{"formula": "half-Heusler NiTiSb", "xc": "rVV10", "site-resolved spin magnetic moment of Ti [Bohr magnetons]": 0.00}
{"formula": "orthorhombic TiYO₃", "xc": "r²SCAN+U", "site-resolved spin magnetic moment of Ti [Bohr magnetons]": 0.68, "measured": "ordered moment = 0.753 μB (for Ti, the component along the 7.6 Å axis, at 2 K, by neutron diffraction, on a powder)"}